DFT results

tungsten digermanide (WGe2) (I4/mmm, no. 139), +2.4% biaxial strain in the (110) plane by DFT-r2SCAN => atomic volume 16 Å³/atom
Hf2Ge0.5Si0.5 (I4/mcm, no. 140), chemically disordered alloy by DFT-r2SCAN => atomic volume 19 Å³/atom
K3Li3MgI8 (R-3m, no. 166) by r2SCAN+rVV10 => atomic volume 35 Å³/atom
PbCd2SeTe2 (Cm), +0.75% uniaxial strain along [010] by DFT-PBEsol => atomic volume 35 Å³/atom
Ba3Ir2Ga4 (C2/m, no. 12) by DFT-r2SCAN => atomic volume 26 Å³/atom
Ru2P2Se (P63/mmc, no. 194) by r2SCAN+rVV10 => atomic volume 16 Å³/atom
AcCCl (C2/m, no. 12) by r2SCAN+rVV10 => atomic volume 25 Å³/atom
Ca3Mg2As2S2 (P21/m, no. 11) by DFT-r2SCAN => atomic volume 23 Å³/atom
LaYTa2O8 (Cm, no. 8), 2 + 2 superlattice by DFT-r2SCAN => atomic volume 13 Å³/atom
ordered In0.4Al0.6N (R-3m, no. 166) by DFT-r2SCAN => atomic volume 10 Å³/atom
Cd2Zn2SeTe3 (R3m, no. 160) by DFT-PBEsol => atomic volume 29 Å³/atom
molybdenum monosulfide (MoS) (P63/m, no. 176) by r2SCAN+rVV10 => atomic volume 20 Å³/atom
ScRhSn (P-62m, no. 189) by DFT-r2SCAN => atomic volume 19 Å³/atom
RuIr4 (R-3m) by DFT-PBEsol => atomic volume 14 Å³/atom
Hf2Ir (I4/mmm, no. 139) by PET-MAD-S 1.6 (machine-learned potential) => atomic volume 19 Å³/atom
NH4InBr4 (I41/a, no. 88) by r2SCAN+rVV10 => atomic volume 21 Å³/atom
TaRhIr2 (P4/mmm, no. 123) by PET-OMAD-S (machine-learned potential) => atomic volume 14 Å³/atom
MgPdPtPb (Cmcm, no. 63) by DFT-PBEsol => atomic volume 18 Å³/atom
Ba2CuO2I2 (I4/mmm) by r2SCAN+rVV10 => atomic volume 25 Å³/atom
HgSbP (P3m1, no. 156) by sX-LDA => atomic volume 27 Å³/atom
carbon dioxide (CO2) (P42/mnm, no. 136) by r2SCAN+rVV10 => atomic volume 13 Å³/atom; vs experiment: CO2 (Pa-3): volume 14.82 Å³/atom (150 K, diffraction)
lithium niobate-type zinc metagermanate by r2SCAN+rVV10 => atomic volume 9 Å³/atom
Cs2TaBr4I2 (I4/mmm, no. 139) by vdW-DF2 => atomic volume 40 Å³/atom
Au5Ge2Te7 (C2, no. 5) by r2SCAN+rVV10 => atomic volume 30 Å³/atom
LaCuZn (P-6m2) by DFT-r2SCAN => atomic volume 22 Å³/atom
Sr2Au10AlGa (P-4m2, no. 115), -3% uniaxial strain along [001] by DFT-r2SCAN => atomic volume 20 Å³/atom
C8H7I2NS2 (Pna21, no. 33) by r2SCAN+rVV10 => atomic volume 15 Å³/atom
Sr2N2Cl (C2/c), -1% biaxial strain in the (001) plane by HISS => atomic volume 19 Å³/atom
cesium platinide (Cs2Pt) (P-3m1, no. 164) by HSE06+D3 => atomic volume 40 Å³/atom
CaY2HfSe6 (C2/m, no. 12) by r2SCAN+rVV10 => atomic volume 27 Å³/atom
LiIn2PaTe4 (P2/m) by r2SCAN+rVV10 => atomic volume 32 Å³/atom
vacancy-ordered double perovskite Rb2SnCl6 (Fm-3m) by DFT-PBEsol => atomic volume 29 Å³/atom; vs experiment: volume 28.94 Å³/atom (diffraction)